Task: estimate the GGA-PBEsol result for ZrWSi (space group P3m1).
Answer: density of states within about 0.2 eV of the Fermi energy 0.544 states/eV per atom, average Fermi velocity 4.044 10⁵ m/s, Hill shear modulus 36.20 GPa, Hill-averaged Young's modulus 100.9 GPa, second-order elastic constant C11 206.8 GPa and second-order elastic constant C12 106.0 GPa

Task: estimate the GGA-PBEsol result for tetragonal Li2OsP2 (space group P4/mbm).
Answer: formation energy -0.6 eV/atom

In the lab, unstrained K (bcc, Im-3m) shows a plasma energy of 3.72 eV (optical).
Task: estimate the GGA-PBEsol result for cubic K (space group Im-3m) (-1.6% biaxial strain in the (110) plane).
Answer: density of states within about 0.2 eV of the Fermi energy 0.731 states/eV per atom, average Fermi velocity 8.346 10⁵ m/s, direction-averaged Drude plasma frequency 4.251 eV, ⟨ρλ⟩ (orientational average) 21.58 10⁻¹⁶ Ω m², strain energy E_s 0.654 meV/atom and half-trace of the in-plane stress tensor (compression negative) -0.110 GPa

As measured, Ti (P63/mmc) has a volume of 17.64 Å³/atom (diffraction).
Q: What does GGA-PBEsol give for face-centered cubic Ti?
A: The mean atomic volume is 17 Å³/atom.

Q: What does r2SCAN meta-GGA give for AgCr2Se3Br (space group Ima2)?
A: The net magnetization is 0.9 Bohr magnetons per atom.

Experimentally, unstrained Cu (Fm-3m) has a resistivity of 1.72 μΩ cm (OFHC copper) and an electron–phonon coupling constant of 0.08 (femtosecond pump-probe reflectivity). Experimentally, unstrained Cu (fcc, Fm-3m) has a resistivity of 1.72 μΩ cm (293 K).
Task: estimate the GGA-PBEsol result for cubic Cu (space group Fm-3m) (+3% uniaxial strain along [111], other dimensions held).
Answer: phonon-limited in-plane resistivity ρ_ab at 300 K 1.796 μΩ cm, c-axis resistivity due to electron-phonon scattering at 300 K 1.897 μΩ cm, electron-phonon coupling constant λ 0.128 and average distance an electron travels between collisions at 300 K 37.54 nm

Task: estimate the HSE06 hybrid DFT result for tetragonal Rb2BaSnPo4 (space group I-42m).
Answer: calculated smallest direct gap 1.27 eV and calculated fundamental gap including spin–orbit effects 0.80 eV

Task: estimate the r2SCAN meta-GGA result for tetragonal Cu2Al3AsSe4 (space group I-4m2).
Answer: volumetric mass density 4.55 g/cm3, signed distance to the hull of all other phases (positive above) 13 meV/atom and cohesive energy 3.87 eV/atom

Task: estimate the r2SCAN+rVV10 result for trigonal Ca2PbI6 (space group P-31m).
Answer: calculated smallest direct gap 3.42 eV

Q: What does PET-MAD, by classical dynamics give for tetragonal LiAlO2 (space group I-42d) (element: Li, temperature: 1200, vacancies: 2)?
A: The log₁₀ of the lithium self-diffusion coefficient (or its upper limit) from molecular dynamics with a universal machine-learning potential at 1200 K with 2% of Li sites vacant is -6.17 cm²/s and the log10 partial ionic conductivity of lithium at 1200 K with 2% of Li sites unoccupied (MD with a universal ML force field, value or upper bound) is -1.38 S/cm.

Q: What does GGA-PBEsol give for Sr2HfTiO6 (space group P4/mmm) (+1% uniaxial strain along [100])?
A: The average electron effective mass is 0.63 mₑ.

In experiments on unstrained NiSi2 (Fm-3m), the resistivity is 50 μΩ cm (295 K).
Q: What does GGA-PBEsol give for NiSi2 (space group Fm-3m) (-2.25% uniaxial strain along [001], other dimensions held)?
A: The electrical resistivity at 300 K is 11 μΩ cm.

Task: estimate the r2SCAN meta-GGA result for hexagonal RbTi3PbBi4 (space group P6/mmm).
Answer: formation energy -0.3 eV/atom

As measured, K3Au5Tl (Imma) has a volume of 25.82 Å³/atom (293 K, diffraction).
Q: What does r2SCAN meta-GGA give for orthorhombic K3Au5Tl (space group Imma)?
A: The mean atomic volume is 26 Å³/atom.

Q: What does r2SCAN meta-GGA give for PbTiSe2 (space group R-3m) (remark: the magnetic order is undecided)?
A: The net magnetization is 0.0 Bohr magnetons per atom.

Q: What does Boltzmann equation in r2SCAN+rVV10 give for TmOCl (space group R-3m) (temperature: 300)?
A: The orientation-averaged phonon thermal conductivity at 300 K from r²SCAN Boltzmann transport calculations is 13.72 W/m·K, the lattice thermal conductivity along the least conductive direction at 300 K (BTE, r2SCAN) is 1.42 W/m·K, the r2SCAN+rVV10 anisotropy ratio (max/min) of the lattice thermal conductivity at 300 K is 14.0, the mode-averaged phonon linewidth normalized by frequency at 300 K in r2SCAN with van der Waals corrections is 1.0 % and the coherence fraction κ_C/(κ_P + κ_C) at 300 K from r2SCAN BTE calculations is 0.0 %.

Task: estimate the r2SCAN, of the electrons alone, at long wavelengths result for rhombohedral Po3TeO9 (space group R-3).
Answer: optical anisotropy Δn 0.195 and refraction index 2.346

When Ba2YTaO6 (Fm-3m) is measured, the band gap is 4.6 eV (powder, diffuse reflectance).
Q: What does r2SCAN meta-GGA give for tetragonal Ba2YTaO6?
A: The calculated bandgap is 4.1 eV.

Task: estimate the r2SCAN meta-GGA result for orthorhombic Sr6GaGe (space group Pmm2).
Answer: mean atomic volume 44 Å³/atom

Task: estimate the r2SCAN meta-GGA result for Tl3MnFeSe4 (space group P1).
Answer: mean atomic volume 30 Å³/atom

Task: estimate the r2SCAN+U result for hexagonal Li4CoO5 (space group P63/mmc).
Answer: calculated bandgap 1.9 eV

Task: estimate the r2SCAN meta-GGA result for tetragonal ScPt4Al (space group I4/mmm).
Answer: net magnetization 0.0 Bohr magnetons per atom

Q: What does r2SCAN meta-GGA give for LaCu2Ge2 (space group I4/mmm)?
A: The net magnetization is 0.0 Bohr magnetons per atom.

Task: estimate the r2SCAN meta-GGA result for monoclinic LiScS2 (space group C2).
Answer: calculated bandgap 1.7 eV

Experiment gives Li2BeSiO4 (liberite, Pc) a density of 2.688 g/cm³.
Task: estimate the r2SCAN meta-GGA result for Li2BeSiO4 (space group C2221).
Answer: volumetric mass density 2.65 g/cm3, signed distance to the hull of all other phases (positive above) 7 meV/atom and cohesive energy 5.70 eV/atom

Task: estimate the vdW-DF3-opt2 result for monoclinic PdSeS (space group P21/c).
Answer: exfoliation energy per unit area 27.3 meV/Å^2

Task: estimate the r2SCAN meta-GGA result for rhombohedral Li6BaAl (space group R-3m).
Answer: volumetric mass density 1.67 g/cm3 and cohesive energy 1.89 eV/atom

Measurements on ZnCl2 (P21/c) find a volume of 25.33 Å³/atom (diffraction).
Q: What does rev-vdW-DF2 give for ZnCl2 (space group P42/nmc)?
A: The mean atomic volume is 24 Å³/atom.

Q: What does r2SCAN meta-GGA give for cubic Sr2Pd4H (space group F-43m)?
A: The net magnetization is 0.0 Bohr magnetons per atom.

In the lab, TaS2 (Fmm2) shows a volume of 35.06 Å³/atom (diffraction).
Q: What does r2SCAN+D3 give for TaS2 (space group R-3m)?
A: The mean atomic volume is 19 Å³/atom.

Task: estimate the r2SCAN+rVV10 result for orthorhombic Ba3Hg10In (space group Immm).
Answer: mean atomic volume 28 Å³/atom

Q: What does HSE06 hybrid DFT give for orthorhombic Rb3YP2 (space group Ibam)?
A: The calculated bandgap is 1.4 eV.